First-principles data

Calculations on Fe2NiPt3 (Cmmm, no. 65) with r²SCAN yield a net magnetization of 1.47 Bohr magnetons per atom.
With r²SCAN, we obtain for K2Nb3VO11 (P1, no. 1) a net magnetization of 0.00 Bohr magnetons per atom.
When CaIrO3 (Cmcm) is measured, the saturation moment per atom is 0.008 μB (polycrystal, 5 K, SQUID magnetometry). Calculations on post-perovskite calcium iridate with r²SCAN yield a net magnetization of 0.00 Bohr magnetons per atom.
Calculations on CsCdCrCl6 (P312) with r2SCAN+U+rVV10 yield a net magnetization of 0.00 Bohr magnetons per atom.
Calculations on BaSr2FeSn2O9 (P-3m1) with PBEsol+SOC yield a net magnetization of 0.27 Bohr magnetons per atom.
With r2SCAN+U, we obtain for Bi2FeSnO6 (P21/c, no. 14) a net magnetization of 0.00 Bohr magnetons per atom.
Calculations on Sr8V6O19 (C2, no. 5) with r2SCAN+U yield a net magnetization of 0.00 Bohr magnetons per atom.
Calculations on KAgTcCl6 (P-31c, no. 163) with r2SCAN+rVV10 yield a net magnetization of 0.00 Bohr magnetons per atom.
With r²SCAN, we obtain for CaVO3F (Pnma, no. 62) a net magnetization of 0.00 Bohr magnetons per atom.
With r²SCAN, we obtain for Cs3Y2I9 (R-3c, no. 167) a net magnetization of 0.00 Bohr magnetons per atom.
With r²SCAN, we obtain for LiNb5O8 (P21/c, no. 14) a net magnetization of 0.00 Bohr magnetons per atom.
Calculations on AcCoRuO6 (P312) with r2SCAN+U yield a net magnetization of 0.22 Bohr magnetons per atom.
With r²SCAN, we obtain for LiZr4N5 (I4/m) a net magnetization of 0.00 Bohr magnetons per atom.
With r²SCAN, we obtain for Sc2HfAs2 (P4/mbm, no. 127) a net magnetization of 0.00 Bohr magnetons per atom.
Calculations on Li3Ce2ScSe6 (C2/m, no. 12) with r²SCAN yield a net magnetization of 0.00 Bohr magnetons per atom.
With r2SCAN+U, we obtain for Ac4Co3FeO12 (P-1, no. 2) a net magnetization of 0.45 Bohr magnetons per atom.
With HSE06, we obtain for Fe2CoPdNi4 (P4/mmm, no. 123) (on the lattice of Fe2PtPdNi4) a net magnetization of 1.50 Bohr magnetons per atom.
Calculations on VRuCoAl (P4mm, no. 99) (on the lattice of VRuCoGa) with HSE06 yield a net magnetization of 0.29 Bohr magnetons per atom.
Calculations on Sr2CuNiCoFeN4 (P21/m, no. 11) with r²SCAN yield a net magnetization of 0.00 Bohr magnetons per atom.
Calculations on AcCr(PO4)2 (P-3) with r2SCAN+U yield a net magnetization of 0.25 Bohr magnetons per atom.
Calculations on Pt5ZnAl2 (Cmmm, no. 65) with r²SCAN yield a net magnetization of 0.00 Bohr magnetons per atom.
With rev-vdW-DF2, we obtain for HfZrVS6 (P3m1) (+4.5% shear strain between [11-20] and [1-100]) a net magnetization of 0.11 Bohr magnetons per atom.
With PBEsol+SOC, we obtain for CaFeOS (P21, no. 4) a net magnetization of 0.00 Bohr magnetons per atom.
With PBEsol+U, we obtain for barium manganate(V) (R-3m, no. 166) a net magnetization of 0.31 Bohr magnetons per atom.